First-principles data

1. Fe3Pt4Ni2 in C2/m, (100) surface, 7.8 Å film: PBEsol+DMFT maximum PM-phase persistent d-shell moment 2.904 Bohr magnetons, largest instantaneous d-shell magnetic moment 3.019 Bohr magnetons
2. CuSr2 in I4/mcm: DFT-PBEsol density of states within about 0.2 eV of the Fermi energy 0.840 states/eV per atom
3. GaCuIrTa in F-43m: DFT-HSE06 calculated smallest direct band-gap energy Eg,dir 1.76 eV, calculated SOC-corrected band gap 0.96 eV, calculated direct band gap with SOC 1.55 eV
4. AlSiAsS in P3m1: r²SCAN and r²SCAN+rVV10 static k value 8
5. Mo3VSe4Te4 in Pm, -4.5% uniaxial strain along [010]: PBEsol+DMFT maximum PM-phase persistent d-shell moment 0.503 Bohr magnetons, largest instantaneous d-shell magnetic moment 1.921 Bohr magnetons, m*/m_band 1.323
6. post-aragonite SrCO3, free holes: r²SCAN + SOC 300 K Seebeck coefficient when doped to 1e+18 carriers per cubic centimeter 625 μV K⁻¹, 300 K Seebeck coefficient when doped to 1e+19 carriers per cubic centimeter 427 μV K⁻¹, 300 K Seebeck coefficient when doped to 1e+20 carriers per cubic centimeter 236 μV K⁻¹, 300 K Seebeck coefficient when doped to 1e+21 carriers per cubic centimeter 89 μV K⁻¹
7. Co2Sc in Fd-3m: DFT-r2SCAN formation enthalpy -0.3 eV per atom [expt.: formation enthalpy -97.5 kJ/mol (by direct synthesis calorimetry)]
8. W3VCN3 in Amm2, on the lattice of NbW3CN3: DFT-PBEsol calculated Eg 0.0 eV
9. Sr4Bi2S in Cmce, electrons: HSE06 + SOC 300 K Seebeck coefficient when doped to 1e+18 carriers per cubic centimeter -205 μV K⁻¹, 300 K Seebeck coefficient when doped to 1e+19 carriers per cubic centimeter -71 μV K⁻¹
10. HfTiO4 in P2/c: DFT (LDA) calculated direct band gap 2.844 eV
11. Pt6MgSb in Fm-3m: DFT-r2SCAN shortest Mg–Pt distance 2.82 angstrom, shortest Pt–Sb distance 2.82 angstrom
12. C14H18MgO6 in P21/c: r²SCAN+rVV10 ΔE_hull 167 meV atom⁻¹, E_coh 4.80 eV per atom, volumetric mass density 1.52 g/cc
13. Al6BP7 in R3m, neutral P vacancy (V_P) (site 4 of 7), 56-atom cell: r²SCAN+rVV10 (remark: doubtful) calculated largest gap near EF 0.294 eV
14. BiSbTe in Pnma, at 600 K: r²SCAN+rVV10 phonon thermal conductivity in the a direction inside one 100 nm grain 0.41 W/m-K, phonon thermal conductivity in the b direction inside one 100 nm grain 0.88 W/m-K, κL along c in a single 100 nm grain 0.24 W/m-K
15. AgYOSe in P4/nmm: DFT-r2SCAN magnitude of the O quadrupole coupling constant 0.253 MHz, highest pure quadrupole resonance frequency of oxygen 0.076 MHz, Vzz(Se) 12.7 ×10²¹ V/m², asymmetry parameter of the electric field gradient at Se 0.00
16. PmNdK2Te4 in P2/m: r²SCAN+rVV10 DOS effective mass md* of the conduction band 1.2 m₀, effective density of states in the conduction band at 300 K 3.2e+19 cm^-3, E_CB2 − E_CB1 0.01 eV, effective mass of holes 0.54 m₀, effective hole mass for density of states calculations 1.0 m₀, effective density of states in the valence band at 300 K 2.6e+19 cm^-3
17. MnCsSe2 in C2/c: r²SCAN+rVV10 shear modulus G 7.2 GPa, modulus of elasticity 18.8 GPa, Poisson ratio (ν) 0.30, volumetric mass density 4.46 g/cc, bulk modulus under hydrostatic loading 15.1 GPa, Ranganathan–Ostoja-Starzewski anisotropy index 1.4
18. Nb(110)/Ti-terminated Ti2AlN(0001): r²SCAN+rVV10 interlayer distance at the interface 2.44 angstrom
19. C10H16O10Zn in P-1: r²SCAN+rVV10 ΔE_hull 148 meV atom⁻¹, E_coh 4.61 eV per atom, volumetric mass density 1.93 g/cc
20. FeTeS in Pmn21, at 300 K: DFT-r2SCAN percentage ratio of third-order to harmonic forces under classical thermal sampling 11, percentage share of four-phonon interactions in the scattering of heat-conducting phonons 2, coherence contribution to lattice thermal conductivity in percent 0.00
21. Ga2Mn3Lu3Si in P-62m: DFT-r2SCAN optical dielectric constant (real part, 633 nm) -0.76, imaginary permittivity ε″ at 633 nm 21
22. RuSeS in P213: DFT-r2SCAN (remark: signs depend on the cell's orientation) linear EO (Pockels) coefficient r41 0.20 pm/V
23. CsYMnS3 in Cmcm: r²SCAN+rVV10 a-axis hole mass mh,a 4.0 m₀, effective hole mass parallel to b 5.4 m₀, hole mass parallel to the c-axis 5.6 m₀
24. Be2GeSiN4 in Pc: DFT-r2SCAN ε∞ (r2SCAN) 4.58
25. Be5STe4 in R3m: SevenNet-l3i5 (machine-learned potential) (remark: without LO-TO splitting) highest-frequency Γ mode without LO–TO splitting 525 cm-1
26. C12H16B2CaO6 in P-1: r²SCAN+rVV10 average volume per atom 9 Å³/atom
27. V6Li2O13 in C2/m: r²SCAN+U spontaneous magnetization 0.30 T, Fermi-level spin polarization 100 %
28. C2H4N2NiS4 in P21/c: HISS (remark: doubtful) electron effective mass 2.66 m₀
29. TiYN2 in R-3m: DFT-r2SCAN mean Bader effective charge QB of Y 1.81 e, mean Bader effective charge QB of Ti 1.91 e, mean Bader effective charge QB of N -1.86 e
30. AgVZr in P4/nmm: DFT-r2SCAN ρ × λ (worst axis) 33.4 ×10⁻¹⁶ Ω m²
31. CsSbSO4F2 in Pna21: DFT-r2SCAN Cs 5p orbital occupancy per atom 6.0, cesium 5p band centre (filled states only, valence band top at zero) -5.41 eV, Sb 5s orbital occupancy per atom 1.6, antimony 5s band centre (filled states only, valence band top at zero) -5.17 eV, Sb 5p orbital occupancy per atom 1.3, antimony 5p band centre (filled states only, valence band top at zero) -3.77 eV
32. CaTiH6 in R-3m: DFT-r2SCAN formation enthalpy -0.1 eV per atom